Calculated properties

monoclinic SrMo₂O₁₆P₄ [P2₁/c] by r²SCAN+U → formation energy from the elements -2.5 eV atom⁻¹
cubic GaRh₂Pa [Fm3̄m] by DFT-r2SCAN (remark: the magnetic order is undecided) → site magnetic moment (max.) 0.27 μ_B, μ_0M_s 0.06 T, absolute value of the spin polarization at E_F 2 %, energy by which FM order is favored over the best competing order 4 meV per magnetic atom
tetragonal BeF₂ [I4̄2d] by DFT-HSE06 → formation energy from the elements -3.4 eV atom⁻¹ [experiment: BeF2 (phase not stated): formation enthalpy = -1014 kJ/mol, or -3.503 eV/atom (298 K)]
monoclinic V₂SnBaO₈ [C2/m] by DFT-r2SCAN → cell volume per atom 16 A^3/atom
monoclinic Cu₁₀Te₄S₁₃ [Cm] by DFT-r2SCAN → D_calc 4.76 g/cm3, E_coh 3.40 eV atom⁻¹
monoclinic Hf₂SiC₃ [Cm] by PET-OMat-S (machine-learned potential) → frequency of the lowest Γ-point optical mode (negative values denote imaginary frequencies) 127.3 cm^-1
monoclinic Mn₃Pr₄GeO₁₂ [P2₁] by r²SCAN+U (remark: 4f moments left out) → site magnetic moment (max.) 4.08 μ_B, μ_0M_s 0.00 T, energy by which FM order is favored over the best competing order -1 meV per magnetic atom
rhombohedral YbEuPCl [R3̄m] by DFT-r2SCAN → G-modulus 29.6 GPa, Young's modulus E 70 GPa
orthorhombic GaMn₆TmGe₅ [Cmm2] by DFT-r2SCAN → D_calc 7.80 g/cm3, energy above the lowest-energy combination of other phases 36 meV atom⁻¹, D(E_F) 0.43 per eV per atom
α′-InAg₃, (001) biaxial strain, ε = -1% by PBEsol+D3(BJ) (remark: doubtful: the k-mesh, or the interpolation on it, may be too coarse) → elastic strain energy -0.093 meV atom⁻¹, avg. in-plane stress (+ = tension) -0.206 GPa
zinc-blende AlP, (001) biaxial strain, ε = +0.5% by revPBE+D3 → calculated lowest direct band-gap energy E_dir 3.422 eV [experiment: unstrained AlP (zincblende, F-43m): smallest direct gap = 3.63 eV (at zone centre, extrapolated to 0 K)]
cubic Os₇Sc₄Si₆ [Im3̄m] by DFT-r2SCAN → D_calc 10.85 g/cm3, E_coh 6.60 eV atom⁻¹, D(E_F) 0.84 per eV per atom
rhombohedral BaTeO₃ [R3m] by DFT-HSE06 → calculated minimum direct band gap 2.86 eV [experiment: BaTeO3 (P21/m): smallest direct gap = 3.8 eV (powder, diffuse reflectance)]
tetragonal Al₂BAs₃ [I4̄m2], (110) biaxial strain, ε = -1% by DFT (LDA) → elastic strain energy 1.867 meV atom⁻¹, avg. in-plane stress (+ = tension) -1.535 GPa
hexagonal AlGaTh [P6̄m2] by r²SCAN+rVV10 → net magnetic moment μ 0.0 Bohr magnetons per atom
orthorhombic SnMn₃ [Cmcm] by DFT-r2SCAN → cell volume per atom 17 A^3/atom [experiment: SnMn3 (P63/mmc): volume = 15.77 Å³/atom (diffraction)]